Computed values

r2SCAN gives NaNb3O4 (space group P-4m2) (remark: the magnetic order is undecided) a largest atom-resolved magnetic moment of 0.94 μ_B, a magnetization of 0.00 T, an absolute spin polarisation at the Fermi level of 0.0 % and a lowest energy among non-FM spin configurations, referenced to FM of -182 meV per magnetic atom.
r2SCAN predicts that Ba2Ga3Si (space group P-6m2) has a total magnetic moment per atom of 0.00 Bohr magnetons per atom.
r2SCAN gives lead copper nickel fluoride (PbCuNiF<sub>6</sub>) (space group P2<sub>1</sub>, #4) a theoretical density of 5.94 g/cm³, a signed distance to the hull of all other phases (positive above) of 54 meV per atom and an energy of cohesion of 4.02 eV/atom.
r2SCAN gives cesium gadolinium oxide (Cs<sub>5</sub>GdO<sub>4</sub>) (space group Cmc2<sub>1</sub>, #36) a theoretical density of 4.98 g/cm³, a signed distance to the hull of all other phases (positive above) of 33 meV per atom and an energy of cohesion of 3.64 eV/atom.
r2SCAN predicts that the (11-21) surface of KAu5 (space group P6/mmm) has a γ<sub>surf</sub> of 0.76 J/m2.
GLLB-SC gives Ba<sub>2</sub>PI (space group R-3m, #166) a CBM effective mass of 0.48 m_e.
r2SCAN predicts that ZrV<sub>2</sub>O<sub>6</sub>F<sub>2</sub> (space group P-3m1, #164) (remark: without LO-TO splitting) has a highest optical phonon frequency at Γ of 1030 cm^-1.
WC predicts that WRhCo2 (space group P4/mmm) has a total magnetic moment per atom of 0.10 Bohr magnetons per atom.
PBEsol gives a neutral O-site vacancy (6-fold site) in lanthanum oxide (La<sub>2</sub>O<sub>3</sub>) (space group P-3m1, #164) (in-plane strain: -1% biaxial, plane: (0001), cell size: 30 atoms, μ_La at the La-rich limit) a ΔE<sub>f</sub> of 0.62 eV.
Experiment gives unstrained Lu (P63/mmc) a resistivity of 76.6 μΩ cm (in the basal plane, 295 K, handbook value), a resistivity of 34.7 μΩ cm (along c, 295 K, handbook value) and an electron–phonon coupling constant of 0.31. PBEsol gives Lu (space group P6<sub>3</sub>/mmc, #194) (-1% [0001] uniaxial strain) a wavenumber of the lowest-lying optical phonon at the Brillouin zone centre (negative if imaginary) of 74.90 cm^-1, a phonon contribution to the basal-plane electrical resistivity at 300 K of 51.60 μΩ cm, a c-axis ρ<sub>e</sub>-ph at 300 K of 23.05 μΩ cm, an electron-phonon coupling strength λ of 0.564 and an electron MFP at 300 K of 2.814 nm.
SevenNet-l3i5+D3(BJ) (machine-learned potential) predicts that a sheet of Sb2Se2Te (two layers, parallel, Se over Se) has an adhesion energy between the two layers of 0.443 J/m2.
HSE06 gives GeCl<sub>2</sub> (space group Pbcn, #60) a calculated bandgap of 3.54 eV.
MACE-MPA-0 (machine-learned potential) predicts that Ag2AlGaSe4 (space group I-4) has a V/N of 25.6 Å³ per atom.
r2SCAN+rVV10 predicts that Li<sub>2</sub>Si<sub>6</sub>O<sub>13</sub> (space group Cc, #9) (remark: without LO-TO splitting) has a highest optical phonon frequency at Γ of 1257 cm^-1.
PBEsol predicts that HfGe<sub>2</sub>SiO<sub>8</sub> (space group Pm, #6) (+1.6% biaxial strain in (001), no Poisson relaxation) has an average nearest-neighbour interatomic distance of 1.889 Å, a shortest center-to-vertex distance in the Hf coordination polyhedron of 2.024 Å and a longest center-to-vertex distance in the Hf coordination polyhedron of 2.127 Å.
r2SCAN predicts that LaCuSn<sub>2</sub> intermetallic (space group P4/nmm, #129) has a theoretical density of 7.18 g/cm³, a signed distance to the hull of all other phases (positive above) of 102 meV per atom, an energy of cohesion of 4.08 eV/atom and an electronic DOS g(E<sub>F</sub>) of 0.60 per eV per atom.
r2SCAN+rVV10 gives potassium palladium hydride (KPd<sub>3</sub>H) (space group Pm-3m, #221) a theoretical density of 8.25 g/cm³, a signed distance to the hull of all other phases (positive above) of 254 meV per atom, an energy of cohesion of 3.22 eV/atom and an electronic DOS g(E<sub>F</sub>) of 0.54 per eV per atom.
PBEsol predicts that SrCu<sub>2</sub> intermetallic (space group I4<sub>1</sub>/amd, #141) has an ω<sub>ln</sub> of 11.9 meV and a λ⟨ω²⟩ of 40 meV².
r2SCAN predicts that MnIr<sub>4</sub>Zn<sub>2</sub>Sn intermetallic (space group P4/mmm, #123) has a theoretical density of 15.42 g/cm³, an energy of cohesion of 5.02 eV/atom and an electronic DOS g(E<sub>F</sub>) of 0.37 per eV per atom.
PBEsol predicts that hafnium tantalum nitride (HfTaN<sub>2</sub>) (space group P-6m2, #187) has a V/N of 10.9 Å³ per atom.
r2SCAN, with a core hole gives PH2F3 (space group P1) (element: P) a site-averaged phosphorus 2p3/2 XPS binding energy calculated with a core hole of 130.86 eV and a range of P 2p3/2 core-level binding energies across sites of 2.36 eV.
a test of r2SCAN+U's magnetic order (no splitting calculated) predicts that ZnMnSi<sub>2</sub>O<sub>6</sub> (space group C2/c, #15) has an average altermagnetic splitting ⟨ΔE⟩ from HSE06 of 0.000 eV.
PET-MAD-S 1.6 (machine-learned potential) predicts that titanium aluminum germanide (Ti<sub>3</sub>AlGe) (space group Pm-3m, #221) has a wavenumber of the lowest-lying optical phonon at the Brillouin zone centre (negative if imaginary) of -130.6 cm^-1.
PBE predicts that IrAl<sub>3</sub> intermetallic (space group Pm-3n, #223) has a total magnetic moment per atom of 0.00 Bohr magnetons per atom.